Computed values

TiPdGe (space group Pnma, No. 62)
functional: DFT (r2SCAN)
absorption of a small sphere in water (400 to 700 nm): 15 μm²/μm³
absorption of a small sphere in water (700 to 1350 nm): 3.7 μm²/μm³

CuPtAsO6 (space group P-31c, No. 163)
functional: hybrid DFT (HSE06)
calculated band gap: 0.00 eV

LiPdF5 (space group C2/c, No. 15)
functional: DFT (r2SCAN)
volume: 12.0 Å³ per atom

ZrVB4 (space group P6/mmm)
functional: rVV10
volume: 9.1 Å³ per atom

Ta2GaC (space group R3m, No. 160)
functional: DFT-PBEsol
energy of formation: -0.58 eV per atom

VCr3Mn2 (space group Cm, No. 8)
functional: DFT (r2SCAN)
nearest neighbours (V–Cr): 2.58 Å
nearest neighbours (V–Mn): 2.58 Å
nearest neighbours (Cr–Cr): 2.59 Å

Sr4MgIn3 (space group R-3m, No. 166)
functional: DFT (r2SCAN)
remark: metallic, and in good metals electrons carry most of the heat
bulk over shear modulus: 1.52
longitudinal sound speed: 3.48 km/s
transverse sound speed: 2.06 km/s
mean sound speed: 2.28 km/s
Debye temperature: 210 K
minimum lattice thermal conductivity: 0.40 W/(m K)

(10-19) Mg13ZnSe14 surface (space group P3m1, No. 156)
functional: r2SCAN+rVV10
surface energy: 0.53 J/m²

ZnVSi2O6 (space group C2/c, No. 15)
functional: r2SCAN+U
bulk over shear modulus: 1.78
longitudinal sound speed: 6.86 km/s
transverse sound speed: 3.88 km/s
mean sound speed: 4.32 km/s
Debye temperature: 575 K
minimum lattice thermal conductivity: 1.6 W/(m K)

Na2In2GeSe6 (space group Cc)
functional: r2SCAN+rVV10
elastic constant (C11): 39.5 GPa
elastic constant (C12): 22.7 GPa
elastic constant (C13): 18.5 GPa
elastic constant (C22): 25.6 GPa
elastic constant (C23): 12.6 GPa
elastic constant (C33): 39.9 GPa

Bi2WO6 (space group C2/m)
functional: DD-RSH-CAM with spin-orbit coupling
calculated band gap: 3.58 eV

Lu3TaO7 (space group C2221, No. 20)
functional: DFT (r2SCAN)
nearest neighbours (Ta–O): 1.91 Å
nearest neighbours (Lu–O): 2.17 Å

V4MoRu (space group P4/mmm)
functional: DFT (r2SCAN)
nearest neighbours (V–V): 2.59 Å
nearest neighbours (V–Ru): 2.60 Å
nearest neighbours (V–Mo): 2.62 Å

K5La4HO8 (space group P-1, No. 2)
functional: DFT (r2SCAN)
density: 4.32 g/cm³
energy above competing phases: 33 meV/atom
cohesive energy: 5.05 eV/atom

Ni2Au2Zn3 (space group C2/m, No. 12)
functional: DFT (r2SCAN)
permittivity at 633 nm (ε1): -4.5
permittivity at 633 nm (ε2): 16

MoWSi2C4 (space group P3m1, No. 156)
functional: PBEsol+DMFT
largest lasting moment of a d shell in the paramagnet: 0.165 μB
largest instantaneous moment of a d shell: 1.748 μB
mass enhancement of the quasiparticles: 1.077

MgGe2 (space group R-3m)
functional: DFT (r2SCAN)
field gradient Vzz (Mg): -0.59 ×10²¹ V/m²
field gradient's asymmetry (Mg): 0.00
quadrupole coupling size (Mg): 2.82 MHz
highest NQR line (Mg): 0.846 MHz
field gradient Vzz (Ge): -3.51 ×10²¹ V/m²
field gradient's asymmetry (Ge): 0.00

Ta4MoIr3 (space group I4/mmm, No. 139)
functional: rev-vdW-DF2
remark: doubtful: it includes the strain energy of another functional's geometry
energy of formation: -0.38 eV per atom

CoNi2Cu (space group R-3m, No. 166)
functional: DFT (r2SCAN)
states at the Fermi level per eV per atom of its element (Co 3d): 0.99
states at the Fermi level per eV per atom of its element (Ni 3d): 0.85
states at the Fermi level per eV per atom of its element (Cu 3d): 0.13

InxAl1−xAs (x = 0.1875)/InxAl1−xAs (x = 0.5), coherently strained to (110)-oriented InP
functional: HSE06+SOC
electron barrier from the first layer into the second: -0.303 eV
hole barrier from the first layer into the second: -0.061 eV
calculated first layer's gap: 1.784 eV
calculated second layer's gap: 1.420 eV

KBi3O4Br2 (space group Amm2, No. 38)
functional: DFT (r2SCAN)
quadrupole coupling size (O): 4.70 MHz
highest NQR line (O): 1.40 MHz

Bi3SbTe2 (space group C2/c, No. 15)
functional: r2SCAN+rVV10
states at the Fermi level per eV per atom of its element (Bi 6s): 0.014
states at the Fermi level per eV per atom of its element (Bi 6p): 0.96
states at the Fermi level per eV per atom of its element (Sb 5s): 0.11
states at the Fermi level per eV per atom of its element (Sb 5p): 0.16
states at the Fermi level per eV per atom of its element (Te 5s): 0.077
states at the Fermi level per eV per atom of its element (Te 5p): 0.21

SrCaGe (space group Pnma), at 600 K
functional: DFT (r2SCAN)
lattice thermal conductivity within one 100 nm grain (a): 0.77 W/(m K)
lattice thermal conductivity within one 100 nm grain (b): 0.86 W/(m K)
lattice thermal conductivity within one 100 nm grain (c): 0.85 W/(m K)

tetragonal BiOCl (space group P4/nmm), Cl vacancy, in the growth that favours it most
functional: r2SCAN+rVV10 with HSE06 band edges
remark: further charges may be stable
formation energy with Fermi level at valence band top (charge +1): -1.99 eV
formation energy with Fermi level at valence band top (charge 0): 1.32 eV
formation energy with Fermi level at valence band top (charge -1): 4.71 eV

RbLu(SO4)2 (space group P2/c, No. 13)
functional: DFT (r2SCAN)
electron Frohlich coupling: 3.19
electron polaron binding: 148 meV
electron polaron mass: 1.0 m_e
mean longitudinal polar phonon: 44 meV

SrScInCl6 (space group P-31c, No. 163)
functional: r2SCAN+rVV10
mean Bader basin volume (Sr): 19.2 Å³
mean Bader basin volume (Sc): 9.7 Å³
mean Bader basin volume (In): 31.2 Å³
mean Bader basin volume (Cl): 34.6 Å³

trirutile-type MgTa2O6
functional: hybrid DFT (HSE06)
calculated least direct gap: 4.50 eV
calculated band gap with spin-orbit coupling: 4.46 eV
density: 7.82 g/cm³
energy above competing phases: -37 meV/atom
experiment: optical gap 4.28 eV (at an unstated temperature, from the absorption edge in transmission, on a single crystal)

CuVO4 (space group Imma, No. 74)
functional: r2SCAN+rVV10 and r2SCAN
electron Frohlich coupling: 5.70
hole Frohlich coupling: 4.02
hole polaron binding: 140 meV
mean longitudinal polar phonon: 34 meV

B-type Sc2O3 (space group C2/m)
functional: DD-RSH-CAM+SOC
calculated band gap: 6.59 eV
experiment: Sc2O3 (bixbyite, Ia-3): band gap 6.3 eV

CsHgBr3 (space group P3121)
functional: r2SCAN+rVV10
hole mass (in the ab plane): 1.2 m_e
hole mass (along c): 1.7 m_e

Bi2Se2Te (space group R3m, No. 160), biaxial ε∥ = +2%, (0001) plane
functional: evGW0@r2SCAN
calculated smallest direct gap: 0.616 eV
experiment: unstrained Bi2Se2Te (alloy, R-3m): band gap 0.25 eV (ARPES at 10-80 K)

ZnSe0.6875Te0.3125/In0.3125Al0.3125Ga0.375As0.3125P0.25Sb0.4375 on InP(110)
functional: HSE06+SOC
hole barrier from the first layer into the second: -0.747 eV
calculated first layer's gap: 1.696 eV
calculated second layer's gap: 1.080 eV